{"formula": "CaMgAsO4F", "sg": "C2/c", "xc": "DFT-r2SCAN", "vibrational entropy S_vib at T = 50 K [J/(mol K)]": 8.0, "vibrational entropy S_vib at T = 100 K [J/(mol K)]": 35.2, "vibrational entropy S_vib at T = 200 K [J/(mol K)]": 96.8, "vibrational entropy S_vib at T = 298 K [J/(mol K)]": 150.4, "vibrational entropy S_vib at T = 600 K [J/(mol K)]": 268.0, "vibrational entropy S_vib at T = 1000 K [J/(mol K)]": 364.8}
{"formula": "amorphous GaGeSe (atomic ratio Ga:Ge:Se = 7:35:58)", "xc": "r²SCAN+rVV10", "remark": "a learned potential made the glass", "vibrational entropy S_vib at 300 K [k_B per atom]": 4.75, "zero-point energy per atom [meV atom⁻¹]": 27.4}
{"formula": "Ca5Sr2Ba5", "sg": "C2/m", "xc": "DFT-r2SCAN", "E_above_hull [meV atom⁻¹]": 36, "cohesive energy of the solid [eV/atom]": 1.99, "DOS at EF [per eV per atom]": 0.93, "bare Sommerfeld coefficient [mJ/(mol K²)]": 26.4, "mass density [g/cm3]": 2.72}
{"formula": "Al2MnGe", "sg": "Cmcm", "xc": "PBEsol+DMFT", "Sommerfeld coefficient [mJ/(mol K²)]": 10.304}
{"formula": "ZrTiIn2", "sg": "P4/mmm", "xc": "DFT-r2SCAN", "E_above_hull [meV atom⁻¹]": 0.0, "cohesive energy of the solid [eV/atom]": 4.15, "DOS at EF [per eV per atom]": 0.62, "bare Sommerfeld coefficient [mJ/(mol K²)]": 5.84, "mass density [g/cm3]": 7.41}
{"formula": "ZnAuSc", "sg": "P-62m", "xc": "DFT-r2SCAN", "E_above_hull [meV atom⁻¹]": 0.0, "cohesive energy of the solid [eV/atom]": 3.65, "DOS at EF [per eV per atom]": 0.78, "bare Sommerfeld coefficient [mJ/(mol K²)]": 5.55, "mass density [g/cm3]": 9.42, "formation energy with SOC [eV/atom]": -0.712}
{"formula": "IrCoLaGe2", "sg": "I-4m2", "xc": "PBEsol+DMFT", "Sommerfeld coefficient [mJ/(mol K²)]": 9.005}
{"formula": "ScNa2Rb3F9", "sg": "P-3m1", "xc": "DFT-r2SCAN", "E_above_hull [meV atom⁻¹]": 39, "cohesive energy of the solid [eV/atom]": 4.24, "DOS at EF [per eV per atom]": 0.28, "bare Sommerfeld coefficient [mJ/(mol K²)]": 9.9, "mass density [g/cm3]": 3.58}
{"formula": "B20-type MnGe", "case": "+1% isotropic strain within the (111) plane", "xc": "PBEsol+DMFT", "Sommerfeld coefficient [mJ/(mol K²)]": 21.70, "lab value": "unstrained MnGe (P213): Sommerfeld coefficient = 16 mJ/(mol K²)"}
{"formula": "La2Ni2Ag3", "sg": "C2/m", "xc": "DFT-r2SCAN", "E_above_hull [meV atom⁻¹]": 48, "cohesive energy of the solid [eV/atom]": 3.92, "DOS at EF [per eV per atom]": 0.46, "bare Sommerfeld coefficient [mJ/(mol K²)]": 7.63, "mass density [g/cm3]": 8.40}
{"formula": "RbHgSb", "sg": "P63/mmc", "xc": "r²SCAN+rVV10", "E_above_hull [meV atom⁻¹]": 0.0, "cohesive energy of the solid [eV/atom]": 1.91, "DOS at EF [per eV per atom]": 0.03, "bare Sommerfeld coefficient [mJ/(mol K²)]": 0.21, "mass density [g/cm3]": 6.26, "formation energy with SOC [eV/atom]": -0.483}
{"formula": "HfPtCu4", "sg": "F-43m", "xc": "DFT-r2SCAN", "E_above_hull [meV atom⁻¹]": 0.0, "cohesive energy of the solid [eV/atom]": 5.03, "DOS at EF [per eV per atom]": 0.31, "bare Sommerfeld coefficient [mJ/(mol K²)]": 4.38, "mass density [g/cm3]": 13.12, "formation energy with SOC [eV/atom]": -0.423}
{"formula": "Ti5Co6Zn", "sg": "Immm", "xc": "DFT-r2SCAN", "E_above_hull [meV atom⁻¹]": 2, "cohesive energy of the solid [eV/atom]": 4.81, "DOS at EF [per eV per atom]": 0.33, "bare Sommerfeld coefficient [mJ/(mol K²)]": 9.4, "mass density [g/cm3]": 7.03}
{"formula": "MnB2O4", "sg": "C2/c", "xc": "r²SCAN+U", "isochoric heat capacity CV at T = 50 K [J/(mol K)]": 9.1, "isochoric heat capacity CV at T = 100 K [J/(mol K)]": 29.4, "isochoric heat capacity CV at T = 200 K [J/(mol K)]": 66.5, "isochoric heat capacity CV at T = 298 K [J/(mol K)]": 96.6, "isochoric heat capacity CV at T = 600 K [J/(mol K)]": 143.5, "isochoric heat capacity CV at T = 1000 K [J/(mol K)]": 161.7}
{"formula": "MoCrO4", "sg": "R3m", "case": "superlattice with a 1 + 1 repeat", "xc": "PBEsol+DMFT", "Sommerfeld coefficient [mJ/(mol K²)]": 2.688}
{"formula": "Ga4ZnAu", "sg": "P222", "xc": "DFT-r2SCAN", "E_above_hull [meV atom⁻¹]": 133, "cohesive energy of the solid [eV/atom]": 2.69, "DOS at EF [per eV per atom]": 0.31, "bare Sommerfeld coefficient [mJ/(mol K²)]": 4.38, "mass density [g/cm3]": 8.58, "formation energy with SOC [eV/atom]": 0.011}
{"formula": "CuIr2Zr", "sg": "P4/mmm", "xc": "DFT-r2SCAN", "E_above_hull [meV atom⁻¹]": 55, "cohesive energy of the solid [eV/atom]": 6.55, "DOS at EF [per eV per atom]": 0.81, "bare Sommerfeld coefficient [mJ/(mol K²)]": 7.60, "mass density [g/cm3]": 14.89, "formation energy with SOC [eV/atom]": -0.583}
{"formula": "NbZrGe2Sb2", "sg": "P4mm", "case": "-2% isotropic strain within the (001) plane", "xc": "PBEsol+DMFT", "Sommerfeld coefficient [mJ/(mol K²)]": 3.684}
{"formula": "InZr5Sb3", "sg": "P6_3/mcm", "xc": "DFT-r2SCAN", "E_above_hull [meV atom⁻¹]": 6, "cohesive energy of the solid [eV/atom]": 5.02, "DOS at EF [per eV per atom]": 0.39, "bare Sommerfeld coefficient [mJ/(mol K²)]": 8.37, "mass density [g/cm3]": 7.87, "formation energy with SOC [eV/atom]": -0.750}
{"formula": "Na2S2O8", "sg": "P-1", "xc": "DFT-r2SCAN", "vibrational entropy S_vib at T = 50 K [J/(mol K)]": 24, "vibrational entropy S_vib at T = 100 K [J/(mol K)]": 76, "vibrational entropy S_vib at T = 200 K [J/(mol K)]": 167, "vibrational entropy S_vib at T = 298 K [J/(mol K)]": 240, "vibrational entropy S_vib at T = 600 K [J/(mol K)]": 401, "vibrational entropy S_vib at T = 1000 K [J/(mol K)]": 540}
{"formula": "NiZrGeAs", "sg": "P4/nmm", "xc": "DFT-r2SCAN", "E_above_hull [meV atom⁻¹]": 59, "cohesive energy of the solid [eV/atom]": 5.01, "DOS at EF [per eV per atom]": 0.71, "bare Sommerfeld coefficient [mJ/(mol K²)]": 6.72, "mass density [g/cm3]": 7.68}
{"formula": "ZrZn2O4", "sg": "Pc", "xc": "PET-MAD, harmonic, at constant volume, on a structure that the potential relaxed and DFT didn't", "harmonic heat capacity at 298 K by a learned potential [J/(mol K)]": 135.8}
{"formula": "MoP", "sg": "P-6m2", "xc": "DFT-r2SCAN", "αV/3 (300 K) [ppm/°C]": 5.441, "Grüneisen coefficient at a temperature of 300 K": 1.503, "Cp (300 K) [J/(mol K)]": 42.96, "entropy at 298.15 K [J/(mol K)]": 41.34}
{"formula": "In2Pd8Zr", "sg": "C2/m", "xc": "DFT-r2SCAN", "E_above_hull [meV atom⁻¹]": 86, "cohesive energy of the solid [eV/atom]": 4.52, "DOS at EF [per eV per atom]": 0.45, "bare Sommerfeld coefficient [mJ/(mol K²)]": 11.7, "mass density [g/cm3]": 10.89}